DFT (r2SCAN) gives bismuth trichloride (BiCl3) (Cmcm) a calculated band gap of 3.21 eV.
hybrid DFT (HSE06) gives thallium(I) tetrafluoroborate (TlBF4) (F-43m) a calculated band gap of 7.20 eV.
r2SCAN with independent particles and HSE06's gap gives Rb3BN2 (C2/c) (gap: HSE06, wavelength: 589, thickness: 500) an electronic permittivity by independent particles of 3.40.
In experiments on Ga (Cmce), the bulk modulus is 56.9 GPa (α). DFT (PBEsol) gives Ga (Cmce) a bulk modulus of 61 GPa.
DFT (r2SCAN) predicts that Sr2CrMoO6 (Fm-3m) has a net moment of 0.20 μB per atom.
DFT (PBE) predicts that rock-salt lithium chloride (remark: doubtful) has a hole mass (harmonic mean over directions) of 1.179 m_e.
When TlFeSe2 (C2/m) is measured, the volume is 25.75 Å³/atom (diffraction). DFT (r2SCAN) gives TlFeSe2 (C2/m) a volume of 27.2 Å³ per atom.
BLYP gives NiRhAl2 (P4/mmm) a density of states within about 0.2 eV of the Fermi level of 0.450 states/eV per atom, a mean Fermi velocity of 4.653 10⁵ m/s, a Drude plasma energy (mean over directions) of 5.139 eV, a Drude plasma energy (in the basal plane) of 5.142 eV, a Drude plasma energy (along c) of 5.134 eV and a resistivity times mean free path, ρλ (mean over directions) of 11.16 10⁻¹⁶ Ω m².
PET-MAD-S 1.6 (machine-learned potential) predicts that YScGaN3 (P3m1) has an energy of formation of -1.40 eV per atom.
r2SCAN+rVV10 gives LuZn2 (Imma) a net moment of 0.00 μB per atom.
DFT (r2SCAN) gives ZrV2O6Br2 (P-3) a density of 2.54 g/cm³ and a cohesive energy of 5.67 eV/atom.
DFT-LDA predicts that InB3P4 (I-42m) has a lowest optical phonon at the zone centre (negative if imaginary) of 148.5 cm⁻¹.
DFT (PBE) predicts that Cs2RbI3 (I4/mmm) has a hole mass (harmonic mean over directions) of 1.375 m_e, a shear modulus (Hill average) of 4.22 GPa, a Young's modulus (Hill average) of 10.86 GPa, an elastic constant C11 of 13.85 GPa and an elastic constant C12 of 8.83 GPa.
r2SCAN, from the Fermi surface predicts that VMnGe (Pnma) has a mean plasma frequency of 1.61 eV.
hybrid DFT (HSE06) predicts that CrNbI6 (P-31m) has a calculated least direct gap of 0.87 eV.
DFT (r2SCAN) predicts that Hf2CN (P-6m2) has a density of states within about 0.2 eV of the Fermi level of 0.223 states/eV per atom.
hybrid DFT (HSE06) predicts that elpasolite Rb2NaYF6 has an energy of formation of -3.45 eV per atom.
linear response in PBEsol gives AuCu3-type YbIn3 an electron-phonon coupling λ of 0.21.
hybrid DFT (HSE06) predicts that antifluorite Na2S (Fm-3m) (at 1.5 GPa) has a calculated band gap of 3.71 eV.
DFT (r2SCAN) gives LiLuCo2B8 (Amm2) a volume of 8.6 Å³ per atom.
VASP (HSE06, coarse mesh) gives In2AsP under −1% strain a log10 of the direct electron Auger coefficient Cn of -30.40 cm⁶/s and a height of the lowest X or L valley of 0.921 eV.
r2SCAN, of the electrons alone, at long wavelengths gives Zr3TiO8 (Fmm2) a refractive index of 2.293 and a birefringence of 0.149.
phonons alone in r2SCAN, at 300 K gives ThCo2B2N (I4/mmm) a mean free path of electrons at 300 K in r2SCAN of 6.1 nm.
DFT (r2SCAN) predicts that Li2PoF6 (P-31m) has an energy above competing phases of 9 meV/atom.